{"compound": "O1-NiO2", "space_group": "P-3m1", "system": "started as C2/m", "method": "r2SCAN+rVV10", "volume [Å³/atom]": 9.6}
{"compound": "C4H10N4O2", "space_group": "P-1, #2", "method": "r2SCAN+rVV10", "volume [Å³/atom]": 8.1, "lab value": "volume = 8.77 Å³/atom (295 K, diffraction)"}
{"compound": "CuZn2MnSe4", "space_group": "I-42m", "method": "r²SCAN", "volume [Å³/atom]": 22.5}
{"compound": "AgCuGa2Te3S", "space_group": "Cm, #8", "system": "biaxially strained by -1.5% in the (001) plane", "method": "PET-MAD-S 1.6+D3(BJ) (machine-learned potential)", "volume [Å³/atom]": 25.7}
{"compound": "Ba3Rh2F12", "space_group": "Pn-3m, #224", "method": "r2SCAN+rVV10", "volume [Å³/atom]": 15.9}
{"compound": "Zn2MnWN4", "space_group": "I-42m, #121", "method": "r²SCAN", "volume [Å³/atom]": 12.4}
{"compound": "Nd2Te3", "space_group": "Pnma, #62", "method": "PBE0", "volume [Å³/atom]": 32.7, "lab value": "volume = 31.72 Å³/atom (153 K, diffraction)"}
{"compound": "HfRuBr6", "space_group": "P-31m, #162", "method": "LDA", "volume [Å³/atom]": 26.5}
{"compound": "SrMg3S4", "space_group": "Cmmm, #65", "method": "PBEsol+D3", "volume [Å³/atom]": 19.5}
{"compound": "Zr6AgBi2", "space_group": "P-62m, #189", "method": "r²SCAN", "volume [Å³/atom]": 23.1}
{"compound": "Ni6Zn5As2", "space_group": "R-3m, #166", "method": "r²SCAN", "volume [Å³/atom]": 12.7}
{"compound": "MgCu2GeSe4", "space_group": "I-4, #82", "method": "PBEsol", "volume [Å³/atom]": 22.3}